Calculated properties

V_In-V_As in CuAu-I ordered GaInAs₂ (space group P4̄m2, No. 115) (alloy with ordered site occupancy) was studied in DFT-HSE06 (remark: v_In can rearrange into a lower defect), where its complex binding energy (EF at the VBM, energy released on pairing) equals 1.66 eV, its complex binding energy (EF at midgap, energy released on pairing) equals 1.63 eV, its complex binding energy (EF at the CBM, energy released on pairing) equals 1.46 eV and its complex binding energy (neutral pair from neutral constituents, energy released on pairing) equals 2.19 eV.
the barium stannate (100) [Pm3̄m]/ScPtSb(100) [F4̄3m] interface was studied in r2SCAN+rVV10, where its W_sep equals 1.95 J m-2, its shortest interfacial contact distance equals 1.95 angstrom and its dipole-induced potential shift at the interface equals -0.25 eV.
Within DFT-r2SCAN, OsNa₂Rb₂O₆ (space group C2/m, No. 12) is found to have a hole effective mass along the b axis of 8.7 m₀ and a hole effective mass at 11° from the normal to the bc plane of 20 m₀.
Within DFT-r2SCAN, SrYB₂O₆ (space group R3̄, No. 148) is found to have a resistivity × MFP, worst axis of 117 ×10⁻¹⁶ Ω m² and a transport spin polarisation of -100 %.
Neutral Ag_Ga (9-fold site) in Ga₈InAg₆ (space group R3̄, No. 148) (vs. pure elements, 30 atoms/cell) was studied in DFT-HSE06 (remark: doubtful: it includes the strain energy of another functional's geometry), where its formation enthalpy equals 0.0 eV.
Within DFT-r2SCAN, Sc₂SbS (space group Pnma, No. 62) is found to have an E_f of -1.6 eV per atom.
Within DFT-HSE06, PtNiCuS₄ (space group Imma, No. 74) is found to have a theoretical bandgap Eg for a single spin orientation of 1.23 eV.
Within PBEsol+DMFT, B2 VRu (space group Pm-3m) (at 12 GPa) is found to have a maximum dynamically screened moment of a d shell in the paramagnetic state of 0.399 μ_B, a highest instantaneous on-site magnetic moment of the d electrons of 1.867 μ_B and a quasiparticle mass enhancement 1/Z of 1.339.
Within DFT-r2SCAN, Hf6VAs2 (space group P-62m) is found to have a shear elastic modulus of 55.5 GPa, a Young's modulus E of 146 GPa, a Poisson's ratio (μ) of 0.32, a ρ of 12.2 g cm⁻³, a bulk modulus −V(∂P/∂V) of 132 GPa and an A^U of 1.1.
Within DFT-r2SCAN, neutral V_S in HgCu₂SiS₄ (space group Pmn2₁, No. 31) (Wyckoff position 2a at (0, 0.71, 0.66), S-rich limit) is found to have a formation energy without structural relaxation of 3.52 eV and a change in total magnetic moment of 0.0 μ_B.
Li3Sc(BO3)2 (space group P21/c) was studied in DFT-r2SCAN, where its RMS atomic displacement (B, a axis, 298 K) equals 0.070 angstrom, its √⟨u_b²⟩ of B at 298 K equals 0.077 angstrom, its root-mean-square displacement of boron along the c axis at 298 K equals 0.070 angstrom, its RMS atomic displacement (O, a axis, 298 K) equals 0.078 angstrom, its √⟨u_b²⟩ of O at 298 K equals 0.096 angstrom and its root-mean-square displacement of oxygen along the c axis at 298 K equals 0.081 angstrom.
Within DFT-r2SCAN, Al₂Ir₆B (space group Fm3̄m, No. 225) is found to have an interband contribution to ε2 at 0.5 eV of 43, an interband contribution to ε2 at 0.75 eV of 34, an interband contribution to ε2 at 1 eV of 29, an interband contribution to ε2 at 1.25 eV of 26, an interband contribution to ε2 at 1.5 eV of 20 and an interband contribution to ε2 at 2 eV of 15.
Within r2SCAN+D3(BJ), O (space group Cmme) is found to have a lowest Γ-point phonon frequency excluding acoustic modes (imaginary reported as negative) of 87.13 cm⁻¹.
In experiments on unstrained SnSr2O4 (Cmce), the optical gap is 4.6 eV (roughly, at an unstated temperature, by optical absorption). Within DFT-r2SCAN, SnSr₂O₄ (space group Cmce, No. 64) ((100) plane strained biaxially by -3%, remaining dimensions unchanged) is found to have a theoretical band gap Eg of 4.2 eV.
A sheet of HfZrTi2Se8 (+0.5% uniaxial strain in its plane, at right angles to a shortest lattice vector) was studied in DFT-HSE06, where its electron affinity equals 5.2 eV.
Co₂MnHf₈ (space group C2/m, No. 12) was studied in DFT-r2SCAN, where its abs. cross section per particle volume (small sphere in water, 400–700 nm) equals 10 μm²/μm³ and its abs. cross section per particle volume (small sphere in water, 700–1350 nm) equals 3.9 μm²/μm³.